We ran r²SCAN on GaZnAg₂ in Imm2 and found that its interband part of Im ε(ω) at a photon energy of 0.5 eV is 54, its interband part of Im ε(ω) at a photon energy of 0.75 eV is 42, its interband part of Im ε(ω) at a photon energy of 1 eV is 26, its interband part of Im ε(ω) at a photon energy of 1.25 eV is 24, its interband part of Im ε(ω) at a photon energy of 1.5 eV is 24 and its interband part of Im ε(ω) at a photon energy of 2 eV is 25.
We ran r²SCAN on Ti3Zn2In in P4/mmm and found that its absolute value of eQV_zz/h at the indium nucleus is 222 MHz and its highest In NQR frequency is 37.1 MHz.
When positive charge carriers (holes) in LaAs₂ in P2₁/c is calculated with r2SCAN with spin–orbit coupling (remark: The undoped crystal's own electrons and holes change the coefficient by 10 μV/K or more up to 10¹⁸ per cm³ at 300 K, up to 10¹⁹ at 600 K and up to 10²⁰ at 900 K, and the second set's often at heavier doping and lower temperature too. Those values, of which some even have their sign reversed, hang on the gap, and on giving electrons and holes the same relaxation time. r2SCAN usually makes a gap too narrow. HSE06 gives these bands a gap of 0.37 eV), the Seebeck coefficient α for a doping density of 1e+18/cm³ at 600 K is 17 μV K⁻¹, the Seebeck coefficient α for a doping density of 1e+19/cm³ at 600 K is 256 μV K⁻¹, the Seebeck coefficient α for a doping density of 1e+20/cm³ at 600 K is 199 μV K⁻¹ and the Seebeck coefficient α for a doping density of 1e+21/cm³ at 600 K is 82 μV K⁻¹.
When AmCs₂Cl₈ in C2/m is calculated with HSE, the calculated smallest direct gap is 2.14 eV.
When SiF₄ in I4̄3m is calculated with r2SCAN+D3(BJ) (remark: doubtful: two programs disagree under rVV10), the V/N is 14.8 Å3/atom. Experimentally, it has a volume of 15.83 Å³/atom (diffraction).
We ran r²SCAN on CoCrCaP₂ in I4̄m2 and found that its shortest Co–P distance is 2.27 Å, its shortest Cr–P distance is 2.27 Å and its shortest Ca–P distance is 3.10 Å.
We ran r2SCAN+U on Ag2ZnFeF7 in Imma and found that its stiffness matrix element C44 is 28.2 GPa, its stiffness matrix element C55 is 24.5 GPa and its stiffness matrix element C66 is 31.9 GPa.
We ran r²SCAN on IrAgS₂ in P2₁/m and found that its Ag phonon band center is 85 cm-1, its Ir phonon band center is 161 cm-1 and its S phonon band center is 335 cm-1.